Simulation summary

Crystal & Symmetry & Case & Functional & Remark & Result & observed \\
\hline
C15 Laves phase BaPt2 & - & - & r2SCAN & - & current spin polarization (I_maj − I_min)/(I_maj + I_min) 0.00 %; minimum directional plasma frequency 3.40 eV; plasma frequency maximized over polarization directions 3.40 eV; resistivity–MFP product 20.5 10⁻¹⁶ Ω m²; best-axis ρλ product 20.5 10⁻¹⁶ Ω m²; resistivity × electron MFP, worst axis 20.5 10⁻¹⁶ Ω m² & - \\
ZrGe2 & Cmcm & - & r2SCAN & - & phonon contribution to the Helmholtz free energy (T = 50 K) 31 meV/atom; phonon contribution to the Helmholtz free energy (T = 100 K) 28 meV/atom; phonon contribution to the Helmholtz free energy (T = 200 K) 11 meV/atom; phonon contribution to the Helmholtz free energy (T = 298 K) -17 meV/atom; phonon contribution to the Helmholtz free energy (T = 600 K) -147 meV/atom; phonon contribution to the Helmholtz free energy (T = 1000 K) -377 meV/atom & - \\
RbBa2IO6 & R-3 & - & r2SCAN & - & Rb 4p orbital occupancy per atom 5.9; rubidium 4p band centre (filled states only, valence band top at zero) -8.95 eV; Ba 5p orbital occupancy per atom 5.9; barium 5p band centre (filled states only, valence band top at zero) -10.92 eV; I 5p orbital occupancy per atom 1.4; iodine 5p band centre (filled states only, valence band top at zero) -5.41 eV & - \\
BaY2NiO5 & Immm & at 300 K & r2SCAN+U & - & median mean free path Λ of thermal energy carriers 7.5 nm; median speed of heat-carrying phonons 2.8 km/s; median lifetime of the phonons responsible for heat conduction 3.3 ps & - \\
CoPtSn4 & R-3m & - & r2SCAN & - & total DOS at the Fermi energy calculated with SOC 0.25 per eV per atom & - \\
HfCo5 & F-43m & - & PET-OMat-S (machine-learned potential) & - & isotropic shear modulus μ (Hill approximation) 62.39 GPa; polycrystalline Young's modulus (Hill) 166.2 GPa; elastic constant C11 235.4 GPa; elastic constant C12 129.8 GPa; elastic constant C44 69.76 GPa; Poisson's ratio νH in the Hill approximation 0.332 & - \\
K2C3O5N4 & P2_1/c & - & r2SCAN & - & ΔE_hull 609 meV/atom; atomisation energy per atom 4.67 eV atom⁻¹; calculated density 2.24 g/cm³ & - \\
zinc-blende AlP & - & electron carriers & HSE06+SOC & - & 900 K Seebeck coefficient when doped to 1e+18 carriers per cubic centimeter -603 μV K⁻¹; 900 K Seebeck coefficient when doped to 1e+19 carriers per cubic centimeter -405 μV K⁻¹; 900 K Seebeck coefficient when doped to 1e+20 carriers per cubic centimeter -216 μV K⁻¹; 900 K Seebeck coefficient when doped to 1e+21 carriers per cubic centimeter -80 μV K⁻¹ & - \\
BaLa4Cu4FeO13 & P4/m & - & r2SCAN+U & - & square root of the per-axis mean-square displacement (MSD) of Ba at 0 K 0.039 Å; square root of the per-axis mean-square displacement (MSD) of La at 0 K 0.034 Å; square root of the per-axis mean-square displacement (MSD) of Cu at 0 K 0.038 Å; square root of the per-axis mean-square displacement (MSD) of Fe at 0 K 0.036 Å; square root of the per-axis mean-square displacement (MSD) of O at 0 K 0.061 Å & - \\
ZrNiCu4 & F-43m & - & r2SCAN & - & ⟨q_Bader⟩(Zr) 1.64 e; ⟨q_Bader⟩(Ni) -0.34 e; ⟨q_Bader⟩(Cu) -0.32 e & - \\
Y4BiTe3 & Pm-3m & - & Eliashberg theory (on r2SCAN's linear response, with PBEsol's spin-orbit correction) & - & Sommerfeld constant from r2SCAN with any spin-orbit coupling correction included 15.77 mJ/(mol K²); anisotropic Eliashberg Tc (r2SCAN, with any spin-orbit correction) 2.4 K; λ 0.63; isotropic Eliashberg Tc 1.9 K; relative spread of the superconducting gap over the Fermi surface (r2SCAN, with any SOC correction) 82 %; London magnetic penetration depth of the defect-free crystal (r2SCAN plus any SOC correction) 53 nm & - \\
CaCu2GeS4(100) slab & I-42m & film 5.8 angstroms in thickness & r2SCAN+rVV10 & - & surface ionization potential (IP) 5.1 eV & - \\
Rb2Sn2O3 & R-3m & electrons & HSE06+SOC & - & highest power factor normalised by the relaxation time at 300 K with a Seebeck coefficient of magnitude no less than 100 microvolts per K 2.6 ×10¹⁰ W/(m K² s); highest power factor normalised by the relaxation time at 600 K with a Seebeck coefficient of magnitude no less than 100 microvolts per K 14 ×10¹⁰ W/(m K² s); highest power factor normalised by the relaxation time at 900 K with a Seebeck coefficient of magnitude no less than 100 microvolts per K 31 ×10¹⁰ W/(m K² s) & - \\
stannite Cu2CdGeSe4 & I-42m & Mg on Cu's site, in the growth that favours it most & r2SCAN with HSE06 band edges & further charges may be stable & defect formation energy at the valence band maximum (q = +1) -0.05 eV; defect formation energy at the valence band maximum (q = 0) 0.79 eV & - \\
Cu4CdZnO8 & I-4m2 & - & strained cells' levels (r2SCAN, without spin-orbit coupling) & - & deformation potential Ξ of the conduction band 1.7 eV & - \\
Pt2GaSi2 & P63/mmc & - & r2SCAN & - & bare conduction-electron plasma energy Ep 6.39 eV; minimum unscreened plasma energy over polarizations 4.43 eV; lowest-energy plasmon 18.58 eV; quasi-static Q_LSPR (−ε1/ε2) at 633 nm 0.20; absorptance averaged over the solar spectrum in the opaque limit 39 %; visible light transmittance of a 10 nm film 40 % & - \\
Rb2Li2SnO4 & C2/m & - & r2SCAN & - & atomic volume 14 Å^3/atom & - \\
Y8FeAg2 & C2/m & - & r2SCAN & - & DOS at EF 0.69 per eV per atom & - \\
TmRu2Ge2 & I4/mmm & - & r2SCAN & - & bulk modulus B0 154 GPa & - \\
YSc2Al2 & P4/mbm & - & r2SCAN & - & optical reflectivity R at 450 nm 40 %; optical reflectivity R at 550 nm 44 %; optical reflectivity R at 633 nm 51 %; optical reflectivity R at 650 nm 52 % & - \\
Rb2Li2ZrTe4 & C222 & - & r2SCAN+rVV10 & - & electron effective mass along the a axis 0.78 m_e; electron mass parallel to the b-axis 1.8 m_e; electron effective mass along [001] 2.3 m_e & - \\
Bi2TeO6 & Cmce & - & r2SCANh & - & atomic volume 13 Å^3/atom & - \\
Ti3Ni3Pt2 & Pmmm & - & r2SCAN & - & CIE L* 81; CIELAB a* (+ red, − green) 2; b* 0.00; CIELAB chroma C* 2 & - \\
Tl2MoBr6 & I4/m & - & r2SCAN+U+rVV10 & - & average atomic basin volume of thallium from Bader analysis 30.8 Å³; average atomic basin volume of molybdenum from Bader analysis 13.7 Å³; average atomic basin volume of bromine from Bader analysis 32.8 Å³ & - \\
Dy2Al3Ge4 & Cmce & - & r2SCAN & - & interband ε2 at 3 eV 24; interband ε2 at 5 eV 8.2 & - \\
Y2Cu4GaAl3 & P-4m2 & - & r2SCAN & - & formation energy from the elements -0.4 eV atom⁻¹ & - \\
CuP2 & P21/c & - & rVV10 & - & atomic volume 17 Å^3/atom & volume 16.14 Å³/atom (diffraction) \\
BaIn2F8 & C2/m & holes in the valence band & r2SCAN+SOC & The holes are so heavy that they may hop rather than move in bands, which the calculation assumes & maximum S²σ/τ at 300 K 8.3 ×10¹⁰ W/(m K² s); maximum S²σ/τ at 600 K 5.8 ×10¹⁰ W/(m K² s); maximum S²σ/τ at 900 K 4.5 ×10¹⁰ W/(m K² s) & - \\
LuBiO3 & R3c & - & r2SCAN & signs depend on the cell's orientation & nonlinear optical coefficient d31 8.38 pm/V; nonlinear optical coefficient d33 4.45 pm/V; nonlinear optical coefficient d22 4.29 pm/V & - \\
ZnCdN4F4 & C2/m & - & LDA & - & computed band-gap energy 4.0 eV & - \\
KVCl6 & R-3 & on the lattice of RbVCl6 & PBEsol & without LO-TO splitting & highest Γ-point phonon frequency 341 cm⁻¹ & - \\
ScMgCu4 & F-43m & - & r2SCAN & - & interband ε2 at 0.5 eV 108; interband ε2 at 0.75 eV 58; interband ε2 at 1 eV 54; interband ε2 at 1.25 eV 41; interband ε2 at 1.5 eV 20; interband ε2 at 2 eV 16 & - \\